Simulation summary

ZrTa<sub>2</sub>Tc<sub>2</sub>Os (P3m1) | DFT-r2SCAN | intrinsic resistivity at 300 K 4.5 μΩ cm
NiCu<sub>3</sub> (P-6m2) | DFT-PBEsol | intrinsic resistivity at 300 K 3.2 μΩ cm; vs measured: Cu0.75Ni0.25 (alloy, Fm-3m): resistivity = 30.6 μΩ cm (polycrystal, 293 K, annealed, nominal composition)
LiNi2P2 (I4/mmm) | DFT-r2SCAN | intrinsic resistivity at 300 K 20.9 μΩ cm
Ba<sub>2</sub>Bi (I4/mmm) | DFT-r2SCAN | intrinsic resistivity at 300 K 116.7 μΩ cm
ScAuGe (P6<sub>3</sub>mc), external pressure of 2.5 GPa | DFT-PBEsol (remark: doubtful) | intrinsic resistivity at 300 K 51.7 μΩ cm; vs measured: ScAuGe (P63mc) at ambient pressure: resistivity = 60 μΩ cm (polycrystal, 300 K)
TiMoN<sub>2</sub> (P-6m2), lattice fixed to that of HfMoN<sub>2</sub> | DFT-r2SCAN (remark: doubtful) | intrinsic resistivity at 300 K 213.8 μΩ cm
LiMgIrAl (P4/nmm) | DFT-r2SCAN | intrinsic resistivity at 300 K 7.5 μΩ cm
CsCl-type TiOs, lattice fixed to that of TiMo | DFT-PBEsol | intrinsic resistivity at 300 K 5.0 μΩ cm
V2C (P-3m1) | DFT-r2SCAN | intrinsic resistivity at 300 K 22.8 μΩ cm
hexagonal MgB<sub>2</sub>, (11-20) biaxial strain, ε = -1.6% | DFT-r2SCAN | intrinsic resistivity at 300 K 5.7 μΩ cm; vs measured: unstrained MgB2 (P6/mmm): resistivity = 9.6 μΩ cm (polycrystal, 300 K)
TaCoNiAl (P4mm) | DFT-PBEsol | intrinsic resistivity at 300 K 20.0 μΩ cm
ThIrSn (P-62m) | DFT-r2SCAN | intrinsic resistivity at 300 K 44.7 μΩ cm
fcc Pd, +2.25% [110]/[001] shear strain | DFT-PBEsol | intrinsic resistivity at 300 K 8.2 μΩ cm; vs measured: unstrained Pd (Fm-3m): resistivity = 10.73 μΩ cm (polycrystal, 298 K)
TiRu (Pm-3m), on the lattice of HfRu | DFT-r2SCAN | intrinsic resistivity at 300 K 10.7 μΩ cm
MoSi2-type Ti<sub>2</sub>Pd | DFT-PBEsol | intrinsic resistivity at 300 K 15.0 μΩ cm
TiGa<sub>3</sub> (I4/mmm) | DFT-r2SCAN | intrinsic resistivity at 300 K 12.9 μΩ cm